Computed values

Crystal & Symmetry & System & experiment & Functional & Remark & Result \\
\hline
Al2BiP & #122 & - & - & r2SCAN+rVV10 & - & shear modulus μ 37.1 GPa; elastic modulus (E) 93.8 GPa; Poisson ratio 0.26; density 4.81 g/cm3; K 66.3 GPa; universal elastic anisotropy (AU) 0.56 \\
a-C0.38H0.33Si0.29 (2.379 g/cc) & - & - & - & r2SCAN+rVV10 & a learned potential made the glass & average C Born effective charge Z* -1.85 e; average H Born effective charge Z* -0.09 e; average Si Born effective charge Z* 2.47 e \\
C13H10NO2P & C2 & - & - & r2SCAN+rVV10 & - & density 1.44 g/cm3 \\
Na2CuRhO4 & #10 & - & - & r²SCAN & - & elastic constant C11 188 GPa; elastic constant C12 70.5 GPa; elastic constant C13 77.3 GPa; elastic constant C22 263 GPa; elastic constant C23 104 GPa; elastic constant C33 232 GPa \\
beta-antimony tetroxide & #15 & - & SbO2 (cervantite, Pna21): density = 6.64 g/cm³; SbO2 (Pna21): band gap = 3.26 eV (powder, UV-vis absorption at room temperature) & r2SCANh & - & calculated Eg^dir 3.67 eV; density 6.67 g/cm3; E_compound − E_competing phases -85 meV per atom \\
La2Ir3AuGa4 & #115 & - & - & r²SCAN & - & Ir–Ga nearest-neighbor distance 2.51 angstrom; Au–Ga nearest-neighbor distance 2.56 angstrom; La–Ir nearest-neighbor distance 3.23 angstrom \\
C6H3F3 & #15 & at 1 GPa & C6H3F3 (C2/c) at ambient pressure: volume = 11.65 Å³/atom (233 K, diffraction) & rVV10 & - & V/N 10.0 Å³/atom \\
SrCoO2F & P-1 & - & - & r2SCAN+U & - & V/N 12.9 Å³/atom \\
CoInZrS3 & Cmcm & - & - & r²SCAN & - & magnetic moment 0.00 μB/atom \\
Ru63Zn & #42 & - & - & r²SCAN & - & calculated bandgap energy 0.00 eV \\
PdAu & R-3m & - & - & DFT-LDA & - & density of states N(E) averaged over approximately EF ± 0.2 eV 0.654 states/eV per atom; mean Fermi velocity ⟨vF⟩ 5.108 10⁵ m/s \\
TeO3 & Pnma & - & - & r²SCAN & without LO-TO splitting & ω_max(Γ) 860 cm^-1 \\